Simulation summary

When La3Cu2Zn7 [R-3m] is calculated with DFT (r2SCAN), the states at the Fermi level is 0.58 per eV per atom.
When CeHf3O8 [P1] is calculated with DFT (r2SCAN) (remark: signs depend on the cell's orientation), the second-harmonic coefficient (d22) is -11.3 pm/V, the second-harmonic coefficient (d11) is 8.12 pm/V, the second-harmonic coefficient (d23) is 5.44 pm/V, the second-harmonic coefficient (d31) is -4.53 pm/V, the second-harmonic coefficient (d16) is 4.04 pm/V and the second-harmonic coefficient (d13) is -1.39 pm/V.
We ran r2SCAN+rVV10 shifted to the HSE06 gap on Sn3Se2I2 [C2/m] and found that its refractive index at 589 nm (nearly perpendicular to the ab plane) is 3.83, its refractive index at 589 nm (at 4° from a) is 4.53 and its refractive index at 589 nm (along b) is 5.02.
We ran DFT (r2SCAN) on Sr2InSn [P21/m] and found that its volume is 36 Å³/atom.
When CrFe2Pd2 [I4/mmm] (at 4.5 GPa) is calculated with DFT (r2SCAN) (remark: doubtful), the density of states within about 0.2 eV of the Fermi level is 0.609 states/eV per atom, the spin polarisation near the Fermi level is -36.72 % and the largest spin moment on one atom is 3.120 μB.
We ran DFT (r2SCAN) on V2ZnC [R3m] and found that its nearest neighbours (V–C) is 2.00 Å and its nearest neighbours (V–Zn) is 2.73 Å.
We ran r2SCAN+rVV10 on HfB2(0001)/AlN(0001)A (remark: this method failed a lab check: work of separation) and found that its work of separation is 4.61 J/m².
When CsLa3F10 [Fm-3m] is calculated with DFT (r2SCAN), the energy above hull is 12 meV/atom, the cohesive energy is 5.79 eV/atom and the density is 5.15 g/cm³.
We ran r2SCAN+rVV10 with HSE06 band edges on the point defect Se_Sn in Mg4SnSe6 [Cc] and found that its zero phonon line (electron capture at charge +2) is 1.44 eV, its relaxation energy (electron capture at charge +2) is 0.58 eV, its mean phonon energy (electron capture at charge +2) is 17 meV, its classical barrier to nonradiative capture (electron capture at charge +2) is 0.32 eV, its emission peak if radiative (electron capture at charge +2) is 0.86 eV and its emission width at 300 K (electron capture at charge +2) is 0.42 eV.
When epsilon-Ag3Sn [Pmmn] is calculated with DFT (r2SCAN), the interband ε2 (3 eV) is 10 and the interband ε2 (5 eV) is 3.7.
We ran DFT (r2SCAN) on RhZnGe [I4/mmm] and found that its absorption of a small sphere in water (400 to 700 nm) is 12 μm²/μm³ and its absorption of a small sphere in water (700 to 1350 nm) is 6.2 μm²/μm³.
When ZrPd [Pmma] is calculated with DFT (r2SCAN), the interband ε2 (3 eV) is 9.9 and the interband ε2 (5 eV) is 11.
We ran DFT (r2SCAN) on In4AlP4Sb [Imm2] and found that its lowest optical phonon at the zone centre (negative if imaginary) is 39.36 cm⁻¹, its mean lattice thermal conductivity at 300 K is 13.52 W/(m K) and its mean lattice thermal conductivity at 300 K with a single isotope of each element is 13.57 W/(m K).
We ran r2SCAN+rVV10 on RbTlGeOSeS [C2/m] and found that its quadrupole coupling size (S) is 23.7 MHz and its highest NQR line (S) is 12.0 MHz.
We ran DFT (r2SCAN) on Ba2LaVO6 [Fm-3m] and found that its bulk modulus is 138 GPa.
We ran DFT (r2SCAN) on the (0001) surface of Ca3InN3 [P63/m] and found that its surface ionization energy is 4.1 eV.
We ran hybrid DFT (HSE06) on Heusler Co2MnGa [Fm-3m] (-2% biaxial strain in the (111) plane) (remark: doubtful) and found that its energy relative to the unstrained cell is 9.241 meV/atom and its mean in-plane stress, positive in tension is -5.811 GPa.
When cubic perovskite BaBiO3 is calculated with DFT (PBEsol), the volume is 17 Å³/atom. In experiments on BaBiO3 (C2/m), the volume is 16.42 Å³/atom (diffraction).
When the (130) surface of Ti5N4 [I4/m] is calculated with DFT (r2SCAN), the work function is 3.0 eV.
When C24H22ClNO3 [P1] is calculated with r2SCAN+rVV10, the energy above hull is 228 meV/atom, the cohesive energy is 5.04 eV/atom and the density is 1.42 g/cm³.
When C11H4F3NS [P-1] is calculated with r2SCAN+rVV10, the mean Bader basin volume (C) is 9.2 Å³, the mean Bader basin volume (H) is 6.7 Å³, the mean Bader basin volume (N) is 16.4 Å³, the mean Bader basin volume (S) is 25.2 Å³ and the mean Bader basin volume (F) is 15.6 Å³.
When Na2NiZr(P2O7)2 [P1] is calculated with r2SCAN+U, the largest spin moment within a sphere is 1.74 μB.
We ran DFT (r2SCAN) on Zn3MgS4 [Cmmm] and found that its volume is 17 Å³/atom.
We ran DFT (r2SCAN) on Sr2LaMg2In2 [R-3m] and found that its colour CIELAB (L*) is 79, its colour CIELAB (a*) is 0.00, its colour CIELAB (b*) is 4 and its colour CIELAB (C*) is 4.
When GeS2 [I-42d] is calculated with GW (G₀W₀@r2SCAN), the theoretical least direct gap is 4.27 eV, the quasiparticle weight at valence top is 0.76, the quasiparticle weight at conduction bottom is 0.79, the theoretical band gap with spin-orbit coupling is 4.22 eV and the theoretical least direct gap with spin-orbit coupling is 4.26 eV. In the lab, GeS2 (amorphous) shows an optical gap of 3.07 eV.
We ran DFT (r2SCAN) on BaLa2O4 [Pnma] and found that its highest phonon frequency is 549 cm-1, its highest longitudinal phonon frequency at gamma is 549 cm-1, its mean phonon frequency is 223 cm-1, its Debye temperature of the mean phonon frequency is 428 K, its widest phonon gap is 52 cm-1 and its zero point energy is 41.5 meV/atom.
When HfTaAl [P63/mmc] is calculated with TPSS, the density of states within about 0.2 eV of the Fermi level is 0.370 states/eV per atom.
When CrBr3(0001)/WSe2(0001) is calculated with r2SCAN+rVV10, the work of separation is 0.247 J/m², the shortest distance across is 3.62 Å and the interface dipole is 0.241 eV.
We ran DD-RSH-CAM on N on S's site in Ag2Ga2SeS3 [C2] (site 2b at 0 0.27 0.5) and found that its transition level above valence band (0/-1) is 0.77 eV and its transition level below conduction band (0/-1) is 1.77 eV.
We ran DFT (r2SCAN) on Mn2Ru(CN)6 [P-31m] and found that its hole mass (in the ab plane) is 3.6 m_e and its hole mass (along c) is 1.2 m_e.
We ran r2SCAN+rVV10 on C18H19N [C2] and found that its energy above hull is 145 meV/atom, its cohesive energy is 4.97 eV/atom and its density is 1.25 g/cm³.
We ran r2SCAN+rVV10 on a-Al-Si-O-N (cation ratio Al:Si = 89:11, N/(N+O) = 0.42) (remark: a learned potential made the glass) and found that its density is 3.09 g/cm³.